DFT results

| crystal | space group | functional | remark | volume [Å³ per atom] | observed |
|---|---|---|---|---|---|
| tetragonal TiPdAl$_{5}$ | P4/mmm | DFT (r2SCAN) | - | 16 | - |
| orthorhombic FeCo$_{4}$Pd$_{6}$Cu | Pmm2 | MACE-MPA-0 (machine-learned potential) | - | 14 | - |
| CaNb2S4 | Pbcm | DFT (r2SCAN) | - | 20 | - |
| orthorhombic Ti$_{11}$Pt$_{4}$Zn$_{9}$ | Cmmm | DFT (r2SCAN) | - | 16 | - |
| tetragonal BaAg$_{2}$S$_{2}$ | I4$_{1}$/amd | Hartree-Fock | - | 31 | BaAg2S2 (P-3m1): volume 23.97 Å³/atom (diffraction) |
| hexagonal Gd$_{7}$Pt$_{3}$ | P6$_{3}$mc | DFT (r2SCAN) | - | 28 | - |
| Cs2KSbF6 | Fm-3m | DFT (r2SCAN) | - | 21 | - |
| rhombohedral In$_{5}$N$_{3}$Sb$_{2}$ | R3m | DFT-PBEsol | - | 21 | - |
| hexagonal cupric sulfide | - | PBE+D3 | - | 16 | volume 16.96 Å³/atom (295 K, diffraction) |
| Ca2Pd3Bi | R-3m | DFT (r2SCAN) | - | 21 | - |
| orthorhombic NbWB$_{3}$ | Cmcm | DFT (r2SCAN) | - | 10 | - |
| BaRu2Ga5 | Immm | SevenNet-l3i5 (machine-learned potential) | doubtful: it relaxed to a cell whose proportions differ from the given one's by over 8% | 22 | - |